DFT results

| Compound | Space group | System | Theory | Remark | Result | experiment |
|---|---|---|---|---|---|---|
| Cs2HgSe2 | Pbam | - | r2SCAN+rVV10 | - | unit cell dimension a 8.221 Å; b-axis lattice constant 10.265 Å; c-axis length 4.734 Å | a = 8.185, b = 10.33, c = 4.711 Å (single crystal, 100 K, single-crystal X-ray diffraction, on the paper's own axes) |
| CaCdGe2As4 | I-4 | - | r2SCAN | - | bulk modulus 49 GPa | - |
| RaCeO3 | Imma | - | r2SCAN shifted to the HSE06 gap+SOC | - | E_onset (direct absorption, α = 1/μm) 4.27 eV; computed absorption onset energy minus bandgap 0.45 eV; E_onset (direct absorption, α = 10/μm) 4.56 eV; direct absorption coefficient at 589 nm 0.00 per μm; theoretical maximum power conversion efficiency of a 0.5 μm thick solar cell from direct absorption 0.0 % | - |
| PtPd2Ga | Fmmm | - | r2SCAN+SOC | - | mean density of states in a window of roughly ±0.4 eV centred on E_F 0.527 states/eV per atom | - |
| Cs2TiBr5I | I4mm | - | optPBE-vdW | doubtful | average electron effective mass 2.19 m_e | - |
| AgCuAl2O4 | P-6m2 | - | r2SCAN | - | specific heat capacity at constant volume c_V (T = 298 K) 0.493 kJ/(kg K) | - |
| C8H12N6O3 | P-1 | - | r2SCAN+rVV10 | - | atomic volume 9 Å³/atom | - |
| MgZnO2 | P3m1 | temperature: 600 K | r2SCAN | - | κ_L ∥ a (within one 100 nm grain) 4.6 W/m·K; intragrain lattice thermal conductivity along b for a grain size of 100 nm 4.6 W/m·K; intragrain lattice thermal conductivity along c for a grain size of 100 nm 2.9 W/m·K | - |
| NiPtSi | P4/nmm | - | PBEsol | - | atomic volume 13 Å³/atom | - |
| alpha-magnesium pyrovanadate | - | vacant O site, 4e site at (0.25, 0.14, 0.68), most favorable growth conditions for the defect | r2SCAN with HSE06 band edges | further charges may be stable | ΔH_f (E_F = E_VBM + E_g/2) 1.55 eV | - |
| orthorhombic Ga2Se3 | Imm2 | electrons | r2SCAN+SOC | - | absolute Seebeck coefficient S(T = 900 K) at doping level N = 1e+18 cm⁻³ -464 μV K⁻¹; absolute Seebeck coefficient S(T = 900 K) at doping level N = 1e+19 cm⁻³ -281 μV K⁻¹; absolute Seebeck coefficient S(T = 900 K) at doping level N = 1e+20 cm⁻³ -166 μV K⁻¹ | - |
| LiSbF6 | Fm-3m | - | PBEsol | - | heat of formation -2.5 eV/atom | - |
| Ta2O3 | C2/c | - | HSE06 | doubtful: it includes the strain energy of another functional's geometry | heat of formation -2.3 eV/atom | - |
| Tl3Cu3Ta2S8 | C2 | vacant S site, Wyckoff position 4c at (0.17, 1.0, 0.93) | r2SCAN+rVV10 with HSE06 band edges | further charges may be stable | zero-phonon line for electron capture in charge state +1 1.57 eV; relaxation energy for electron capture in charge state +1 0.77 eV; mean energy of the phonons coupled to electron capture by a center of charge +1 10 meV; lower bound on the electron–phonon coupling strength (Huang–Rhys S) for electron capture at defect charge +1 73.7; classical ΔE_b for nonradiative electron capture at charge +1 0.21 eV; luminescence peak if a centre of charge +1 captures an electron radiatively 0.81 eV | - |
| NaMgF3 (sodium magnesium fluoride) | Pm-3m | - | diffusion Monte Carlo on cohesion (with LDA's fixed nodes, against r2SCAN+rVV10) | - | DMC correction to E_coh -0.07 eV/atom | - |
| BaMg12(100) slab | I4/mmm | top layer BaMg4, then Mg | r2SCAN | - | work function Φ 3.3 eV | - |
| Sr2Pt3AgGa4 | P-4m2 | - | r2SCAN | - | reflectivity for light of wavelength 450 nm 61 %; reflectivity for light of wavelength 550 nm 61 %; reflectivity for light of wavelength 633 nm 65 %; reflectivity for light of wavelength 650 nm 65 % | - |
| P63/mmc AuSn(10-10) on Fd-3m ZnAl2O4(100) | - | - | r2SCAN+rVV10 | - | shortest interatomic distance across the interface 2.13 Å; potential step due to the interface dipole -1.11 eV | - |
| kesterite CZTSe | I-4 | Sc incorporated on the Sn sublattice, 1-in-5 replacement | SevenNet-0 (machine-learned potential) | - | ΔE_sub -2.4 eV | - |
| Rb2U2SnTe6 | C2/m | - | r2SCAN+rVV10 | - | VBM-referenced center of mass of the occupied Sn 5s partial DOS -5.45 eV; occupation n_5p per Sn atom 1.8; occupation n_5s per Te atom 1.7; VBM-referenced center of mass of the occupied Te 5s partial DOS -10.44 eV; occupation n_5p per Te atom 4.5; VBM-referenced center of mass of the occupied Te 5p partial DOS -1.99 eV | - |
| Pt5Cu3 | P1 | - | r2SCAN | - | N_5d(E_F) of Pt in states/(eV·Pt atom) 1.11; N_3d(E_F) of Cu in states/(eV·Cu atom) 0.28 | - |
| RbPbCuCl4 | P21/m | - | r2SCAN+rVV10 | - | occupation n_4p per Rb atom 6.0; VBM-referenced center of mass of the occupied Rb 4p partial DOS -10.41 eV; occupation n_6s per Pb atom 2.0; VBM-referenced center of mass of the occupied Pb 6s partial DOS -7.40 eV; occupation n_6p per Pb atom 1.3; occupation n_3d per Cu atom 9.8 | - |
| Ba2BiIrO6 | Fm-3m | - | r2SCAN | - | Ir atomic magnetic moment μ(Ir) 0.87 μ_B; O atomic magnetic moment μ(O) 0.12 μ_B | - |
| Ti2Ir2BiSb | P-4m2 | - | optB88-vdW | - | heat of formation -0.5 eV/atom | - |
| CsLiUF8 | I-4 | - | r2SCAN | - | density ρ 4.50 g cm⁻³; formation energy ΔE_cp relative to the most competing phases 42 meV per atom; E_coh per atom 4.73 eV/atom | - |
| Sr2SnO4 (strontium orthostannate) | P21/c | under uniaxial strain of +1.6% in the [010] direction | optB88-vdW | - | computed lowest direct band-gap energy E_dir 2.500 eV | unstrained Sr2SnO4 (Cmce): optical gap = 4.6 eV (roughly, at an unstated temperature, by optical absorption) |
| Ca8Y2Ni16GeSi3 | P21/c | - | r2SCAN | - | magnetic moment per atom 0.0 μB/atom | - |
| Ba2CeGaS5 | Cmc21 | - | r2SCAN+rVV10 | - | ΔE_hull 27 meV per atom; E_coh per atom 5.06 eV/atom; density ρ 4.42 g cm⁻³ | - |
| Hf2TiRh3 | Immm | - | r2SCAN | - | N(E_F) with SOC 0.45 per eV per atom; binding energy per atom relative to free atoms (SOC included) 6.33 eV/atom | - |
| TaMnNi5Rh | Pmmm | - | r2SCAN | - | mean density of states in a window of roughly ±0.2 eV centred on E_F 0.656 states/eV per atom; spin polarization near the Fermi level -37.42 %; highest spin magnetic moment among all atomic sites 3.817 μ_B | - |
| Pd4Ge | P-1 | - | PBEsol | - | magnetic moment per atom 0.0 μB/atom | - |
| Rb2CrO4 | Pnma | - | r2SCAN | - | density ρ 3.68 g cm⁻³; formation energy ΔE_cp relative to the most competing phases -193 meV per atom; E_coh per atom 4.48 eV/atom | density = 3.518 g/cm³ (298 K) |